First-principles data

| formula | symmetry | system | functional | average volume per atom [Å3/atom] | lab value |
|---|---|---|---|---|---|
| SnCdPb3Te5 | Cm, no. 8 | - | HSE06 hybrid DFT | 33 | - |
| LaIr3Pt2 | P6/mmm | - | MACE-MPA-0 (machine-learned potential) | 19 | - |
| Hf2SnSe6 | P-3m1 | - | r2SCAN+D3(BJ) | 26 | - |
| InSmBa2Se5 | Cmc2_1, no. 36 | - | B3LYP | 33 | volume = 29.67 Å³/atom (153 K, diffraction) |
| Mn2TaB | Cmcm, no. 63 | - | MACE-MPA-0 (machine-learned potential) | 11 | - |
| Al4Pt2Ca | Pnma, no. 62 | - | r2SCAN meta-GGA | 17 | - |
| GaAuTe | P-3m1, no. 164 | - | r2SCAN meta-GGA | 30 | - |
| AlB2N3 | Imm2, no. 44 | (010)-plane biaxial strain: +1% | r2SCAN meta-GGA | 7 | - |
| Ti3GeO8 | Pmmm, no. 47 | - | r2SCAN+SOC | 10 | - |
| InAlCu4S6 | Cm, no. 8 | under uniaxial strain of +2% in the [001] direction | r2SCAN meta-GGA | 19 | - |
| TcMgCeN3 | P2_1/m, no. 11 | - | r2SCAN meta-GGA | 12 | - |
| Fe2Ge | P-62m, no. 189 | - | r2SCAN meta-GGA | 12 | - |
| PuIn2NaBr6 | R3, no. 146 | - | r2SCAN+U | 36 | - |
| NbSeS | P-3m1, no. 164 | 4/4 superlattice | r2SCAN+D3(BJ) | 21 | - |
| VHfCrO6 | P4_2nm, no. 102 | - | r2SCAN+U | 11 | - |
| Ag4Mg5Tl | P4/mmm | +1.5% biaxial strain in the (001) plane | r2SCAN meta-GGA | 20 | - |
| Au3Nb | P4/nmm, no. 129 | - | r2SCAN meta-GGA | 18 | - |
| MgAs2 | I4_122, no. 98 | - | PET-MAD-S 1.6 (machine-learned potential) | 24 | - |
| SrCu2Ga | R-3m | - | r2SCAN meta-GGA | 21 | volume = 20.96 Å³/atom (diffraction) |
| VZn5 | Cmmm | - | r2SCAN meta-GGA | 14 | - |
| Mo6GaGe | Pm-3 | - | r2SCAN meta-GGA | 15 | - |
| NbZr2Ru4Ge2Si2 | Immm | - | GGA-PBEsol | 15 | - |
| InZn6La2 | P-3m1, no. 164 | - | r2SCAN meta-GGA | 20 | - |
| ScInCS | P2/m | - | GGA-PBEsol | 16 | - |
| Pt2Sc | Fd-3m, no. 227 | - | r2SCAN meta-GGA | 17 | - |
| SrCaY4O8 | F-43m | -0.8% biaxial strain in the (001) plane | r2SCAN meta-GGA | 16 | - |
| Pt2NbMg | P4/mmm, no. 123 | - | r2SCAN-L | 16 | - |
| W2Nb | I4/mmm, no. 139 | - | r2SCAN meta-GGA | 17 | - |
| Fe2NbTa | Fm-3m, no. 225 | - | r2SCAN meta-GGA | 14 | - |
| RhYBC | P4/nmm, no. 129 | - | r2SCAN meta-GGA | 13 | - |
| Zr4PdAu | P4/mmm | - | r2SCAN meta-GGA | 21 | - |
| PbLa2Sb3Se2 | C2/m, no. 12 | - | r2SCAN+rVV10 | 29 | - |